Computed values

* Bi1 Gd1 Te3 [R3m]: DFT-HSE06 computed smallest direct gap 1.39 eV
* layered lithium cobalt dioxide, on the r2SCAN+U structure: r²SCAN0 computed smallest direct gap 5.75 eV
* Ag1 Ga1 S2 [I4/mcm]: DFT-HSE06 computed smallest direct gap 1.97 eV [measured: Ag1 Ga1 S2 (I-42d): band gap = 2.73 eV]
* Ca1 Cu1 F6 [P-1]: DFT-HSE06 computed smallest direct gap 2.15 eV
* Cs1 Ho1 Te3 Zn1 [Cmcm]: r²SCANh (remark: 4f levels left out) computed smallest direct gap 2.28 eV [measured: band gap = 2.12 eV (orthorhombic, approximate)]
* Ba1 Ca2 O8 V2 [R-3]: DFT-HSE06 computed smallest direct gap 5.44 eV, computed band gap with SOC 5.39 eV
* C<sub>10</sub>H<sub>13</sub>Br<sub>2</sub>N [Fdd2]: DFT-HSE06 computed smallest direct gap 4.12 eV, computed band gap with SOC 4.10 eV
* Cu1 O2 Rb3 [P4<sub>1</sub>2<sub>1</sub>2]: DFT-HSE06 computed smallest direct gap 2.92 eV, computed band gap with SOC 2.91 eV, density ρ 4.02 g/cc, energy above the lowest-energy combination of other phases 8 meV/atom
* Na2 O3 Ti1 [C2/c]: DFT-HSE06 computed smallest direct gap 5.07 eV
* Sr2MgTeO6 [C2/m]: GW (G₀W₀@r²SCAN) computed smallest direct gap 5.60 eV, VBM quasiparticle weight Z 0.79, Z factor at the conduction band edge 0.84, computed band gap with SOC 5.61 eV, computed minimum direct band gap with spin-orbit coupling 5.61 eV
* As1 Ce2 N1 O1 [P3m1]: DFT-HSE06 computed smallest direct gap 1.06 eV, computed band gap with SOC 0.93 eV
* Na4 P4 Ra3 [Immm]: DFT-HSE06 computed smallest direct gap 1.10 eV, computed band gap with SOC 0.97 eV, computed minimum direct band gap with spin-orbit coupling 1.05 eV
* Cl3 Dy1 [C2/m]: DFT-HSE06 (remark: 4f levels left out) computed smallest direct gap 6.09 eV
* Cd1 S1 [P6<sub>3</sub>mc]: GW (G₀W₀@r²SCAN) computed smallest direct gap 2.43 eV, VBM quasiparticle weight Z 0.77, Z factor at the conduction band edge 0.81, computed band gap with SOC 2.42 eV, computed minimum direct band gap with spin-orbit coupling 2.42 eV [measured: Cd1 S1 (sphalerite, F-43m): band gap = 2.42 eV (298 K)]
* Ag1 Cu1 S3 Zr1 [Pnma]: DFT-r2SCAN computed smallest direct gap 0.74 eV
* Br3 Fr2 K5 O2 [I4/mmm]: DFT-HSE06 computed smallest direct gap 2.16 eV, computed band gap with SOC 2.14 eV, computed minimum direct band gap with spin-orbit coupling 2.14 eV
* Ag3Al2Si3BO12 [Cc]: DFT-HSE06 computed smallest direct gap 4.11 eV, computed band gap with SOC 4.05 eV, density ρ 3.11 g/cc, energy above the lowest-energy combination of other phases 48 meV/atom
* Cs2CuScI6 [Fm-3m]: r²SCAN+rVV10 computed smallest direct gap 1.99 eV, computed band gap with SOC 1.67 eV
* C<sub>7</sub>H<sub>7</sub>BBr<sub>2</sub>O<sub>4</sub> [P-1]: DFT-HSE06 computed smallest direct gap 3.47 eV, computed band gap with SOC 3.43 eV
* Rb2Na2CdP2 [R-3m]: DFT-HSE06 computed smallest direct gap 1.42 eV, computed band gap with SOC 1.40 eV
* F1 N1 U1 [P4/nmm]: DFT-HSE06 computed smallest direct gap 2.44 eV
* Bi1 Sb1 Se1 Te2 [R3m]: DFT-HSE06 computed smallest direct gap 0.79 eV
* 2H-ZnS, r2SCAN-optimized structure: DD-RSH-CAM with spin-orbit coupling computed smallest direct gap 4.12 eV [measured: band gap = 3.91 eV (2H, 2 K, gap at Gamma)]
* B1 Cu1 Hg2 S4 [I-4]: DFT-HSE06 computed smallest direct gap 1.25 eV
* Bi2TiO5 [Cmc21]: r²SCANh computed smallest direct gap 3.87 eV, computed band gap with SOC 3.63 eV, density ρ 7.31 g/cc, energy above the lowest-energy combination of other phases 13 meV/atom
* Br9 Cr2 Cs3 Li1 [P-3m1]: DFT-HSE06 computed smallest direct gap 0.47 eV
* Co1 I6 Np1 [C2/m]: r²SCAN+U+rVV10 computed smallest direct gap 1.19 eV, computed band gap with SOC 1.11 eV
* Ac3 Ce1 Cs3 Te8 [R-3m]: r²SCAN+rVV10 computed smallest direct gap 0.83 eV, computed band gap with SOC 0.60 eV
* As2 Sr1 Zn2 [P-3m1]: DFT-HSE06 computed smallest direct gap 1.19 eV
* Na2BiSnCl8 [P2/m]: DFT-HSE06 computed smallest direct gap 1.06 eV, computed band gap with SOC 1.02 eV
* Ca2 Cl1 Fe1 O3 [P4/nmm]: DFT-HSE06 computed smallest direct gap 3.90 eV [measured: band gap = 2.19 eV (ellipsometry)]
* K2 P2 S7 Sm1 [C2]: DFT-HSE06 (remark: 4f levels left out) computed smallest direct gap 3.33 eV